Compound, Symmetry, System, Functional, Remark, Result, expt.
orthorhombic TiCoNiRh intermetallic, "Pmmm, no. 47", -, r²SCAN, -, logarithmic derivative of the magnetic moment with respect to volume 1.40; bulk modulus B 203 GPa, -
tetragonal VIr5Al4 intermetallic, "P4/mmm, no. 123", -, r²SCAN, -, K_0 252 GPa, -
B2AsP, P-4m2, "P vacancy, in the growth that favours it most", r2SCAN with HSE06 band edges, further charges may be stable, ΔH_f (E_F = E_VBM + E_g/2) 3.70 eV, -
Al(100)/ML HfS2 contact, -, -, r2SCAN+rVV10 with HSE06 band edges, "this method failed a lab check: a barrier's change between two contacts, against spectra", Schottky barrier Φ_n 0.309 eV; Schottky barrier Φ_p 1.744 eV, -
rhombohedral zinc rhodium fluoride (ZnRhF6), "R-3, no. 148", -, r²SCAN, -, lowest zone-center optical phonon frequency (negative if imaginary) 137.1 cm-1, -
full-Heusler Co2TiSi, -, geometry optimized with r2SCAN, RPA, from ferromagnetic hcp Co and hcp Ti, enthalpy of formation -0.54 eV per atom, "formation enthalpy -245 kJ/mol, or -0.636 eV per atom (at 298 K, by direct synthesis calorimetry)"
monoclinic hafnium sulfide (HfS3), "P21/m, no. 11", +3% uniaxial strain parallel to [100], HSE06+D3, -, distance from sulfur to the furthest atom in its first coordination sphere 2.754 angstrom; mean transverse strain ε_trans -0.389 %, -
monoclinic Be2Ge2AsP3, "C2, no. 5", mobile holes (h⁺), HSE06 + spin-orbit coupling, -, "(PF/τ)_max (300 K, abs(S) ≥ 100 μV/K) 9.2 ×10¹⁰ W/(m K² s)", -